Calculated properties

1. ZnPdF₆(01-12) on K₂Se(111): r2SCAN+rVV10 with HSE06 band edges hole barrier from the film into the substrate -1.07 eV, electron barrier from the substrate into the film -0.13 eV
2. Pr₄O₄Se₃ (space group Amm2, no. 38): r2SCAN (remark: 4f levels left out) calculated band gap E_g 1.77 eV; vs measured: band gap 1.9 eV (powder, diffuse reflectance)
3. Al₀.₂₅Hf₀.₁₂₅O₀.₆₂₅ glass, As(Hf), mean value for the sites sampled: HSE06 (remark: this method failed its lab check; a learned potential made the glass) transition level ε(+1/0) measured from the VBM 3.02 eV, transition level ε(+1/0) measured down from the CBM 2.71 eV, transition level ε(0/-1) measured from the VBM 2.14 eV, transition level ε(0/-1) measured down from the CBM 3.59 eV, transition level ε(+1/-1) measured from the VBM 2.58 eV, transition level ε(+1/-1) measured down from the CBM 3.15 eV
4. Ti2AgC (space group R-3m): r2SCAN compression modulus 132 GPa
5. SrCrF₄ (space group C2/c, no. 15): r2SCAN+SOC Cr orbital moment for magnetization along [0.52 0 1] -0.035 Bohr magnetons
6. LaPdCuGe2 (space group I-4m2): r2SCAN Fermi velocity v_F (rms) 0.77 ×10⁶ m/s, ω_log 12 meV, Allen–Dynes root-mean-square phonon frequency ω_2 15 meV, electron-phonon coupling constant λ times mean square phonon energy 88 meV², phonon energy ħω where cumulative λ(ω) reaches λ/2 12 meV, energy of the highest-frequency phonon mode 28 meV
7. CsGeIBr₂ (space group P4/mmm, no. 123): r2SCAN+rVV10 electron effective mass m* 0.11 m₀
8. La₂PtAs₂ (space group P6₃/mmc, no. 194), (10-10) face, 3.8 Å thick layer: PBEsol E_vac − E_CBM 2.76 eV
9. MnPd3In (space group C2/c): r2SCAN product of resistivity and electron mean free path along the least favourable axis 20.7 ×10⁻¹⁶ Ω m²
10. CrB-type strontium monogermanide: r2SCAN (remark: metallic, and in good metals electrons carry most of the heat) electron thermal conductivity k_e at 300 K (WF law) 20 W/(m·K), ratio of bulk modulus to shear modulus 1.37, longitudinal elastic wave velocity (v_l) 4.25 km/s, S-wave velocity V_S 2.59 km/s, Debye-averaged speed of sound 2.86 km/s, Debye characteristic temperature 277 K, glass limit of κ_lat 0.56 W/(m·K)
11. ordered In₀.₂Al₀.₈Sb (space group Imm2, no. 44): GW (G0W0@r2SCAN) calculated minimum direct band gap 1.88 eV, Z factor at the valence band edge 0.78, quasiparticle residue at the bottom of the conduction band 0.79, calculated band gap in the presence of spin-orbit coupling 1.65 eV, calculated lowest direct energy gap with spin–orbit effects 1.79 eV
12. ordered Mg₀.₂Cd₀.₈S (space group I-4, no. 82), evaluated at temperature T = 300 K: r2SCAN+rVV10 cubic-to-harmonic force ratio in percent at classical thermal displacements 23, 4ph percentage of the scattering rate of heat-carrying modes 22, percentage of κ_lat carried by phonon coherences 1
13. ordered In₀.₅Al₀.₅S (space group C2/c, no. 15): r2SCAN+rVV10 convex hull distance ΔE_hull 62 meV/atom, cohesive energy E_c 4.08 eV per atom, calculated density 3.60 g/cm³
14. Se₆₅As₃₅ glass: r2SCAN with HSE06's shift (remark: a learned potential made the glass) refractive index n at λ = 1550 nm 2.835
15. diborane (space group P2₁/c, no. 14): HSE06 calculated minimum direct band gap 6.93 eV, calculated band gap in the presence of spin-orbit coupling 6.80 eV
16. Fe4SnSb12 (space group Im-3): r2SCAN shear modulus G 48.2 GPa, elastic modulus 118 GPa, Poisson's ratio (μ) 0.22, calculated density 7.57 g/cm³, hydrostatic bulk modulus 71.5 GPa, universal elastic anisotropy index 0.44